Ir2Rb3H9 (P63/mmc, no. 194)
functional: r²SCAN
B0: 19 GPa

Al2Sr2Ge3 (C2/m, no. 12)
functional: r²SCAN
B0: 51 GPa

InScZnF6 (P312, no. 149)
functional: r²SCAN
B0: 36 GPa

Th(C2O4)2·4H2O (C2/c)
functional: r2SCAN+rVV10
B0: 35 GPa

Nb8Pd (Fmmm)
functional: r²SCAN
B0: 183 GPa

In8PtO8 (Fm-3m, no. 225)
functional: r²SCAN
B0: 132 GPa

pyroxene-type FeGeO3
functional: r2SCAN+U
B0: 125 GPa
experiment: FeGeO3 (phase not stated): bulk modulus 90 GPa

CaIn2PbBr6 (R3)
functional: GGA-PBEsol
B0: 21 GPa

Ba2CaGa (P4/mmm)
functional: r²SCAN
B0: 16 GPa

orthorhombic PbBr2
functional: r2SCAN+rVV10
B0: 27 GPa

C7H8N2O3S (P-1, no. 2)
functional: r2SCAN+rVV10
B0: 17 GPa

LaPtGe2 (Cmcm)
functional: r²SCAN
B0: 106 GPa

Sc2Pt2O7 (Fd-3m, no. 227)
functional: r²SCAN
B0: 226 GPa

Ta2Y2GeSi (P4mm, no. 99)
functional: r²SCAN
B0: 112 GPa

A15 AuV3
functional: GGA-PBEsol
B0: 211 GPa

Ti3SiN2 (P63/mmc, no. 194)
functional: r²SCAN
B0: 219 GPa

Ga2Se5 (C2/m, no. 12)
functional: r²SCAN
B0: 15 GPa

Na6OSe2 (P-3m1, no. 164)
functional: HSE
B0: 31 GPa

La6Sn2C (Fm-3m)
functional: r²SCAN
B0: 43 GPa

K2CdAu4S4 (Ibam)
functional: r²SCAN
B0: 32 GPa

CdAuLaCa (F-43m, no. 216)
functional: PET-OMAD-S (machine-learned potential)
B0: 55 GPa

Ga6Cs3Ge7As4 (F-43m, no. 216)
functional: r2SCAN+rVV10
B0: 54 GPa

Hf2GeSiO8 (C2/m, no. 12)
functional: SevenNet-0+D3(BJ) (machine-learned potential)
B0: 238 GPa

hausmannite (Mn3O4)
functional: revPBE+D3
remark: D3 may have made this false
B0: 124 GPa
experiment: bulk modulus 137 GPa (hausmannite, powder, isothermal, K' assumed 4, diamond anvil cell XRD)

PoSe2 (C2/m, no. 12)
functional: HSE06+D3(BJ)
B0: 40 GPa

CuPdMg2 (P4/mmm, no. 123)
functional: r²SCAN
B0: 90 GPa

PtAs2 (Pa-3)
functional: PET-MAD, Reuss's bound at 300 K, on a structure that the potential relaxed and DFT didn't
B0: 126 GPa
experiment: bulk modulus 220 GPa (high-pressure equation of state)

Ti2Cu2Ga (P4/mbm)
functional: r²SCAN
B0: 137 GPa

diamond-cubic Ge (Fd-3m, no. 227)
functional: LAK
B0: 62 GPa
experiment: bulk modulus 74.9 GPa (diamond structure, 295 K)

Pd6CuBi (P4/mmm)
functional: r²SCAN
B0: 157 GPa

Co2BiO6 (P-31m, no. 162)
functional: r2SCAN+U
B0: 192 GPa

PdNiMg2 (P4/mmm, no. 123)
functional: r²SCAN
B0: 102 GPa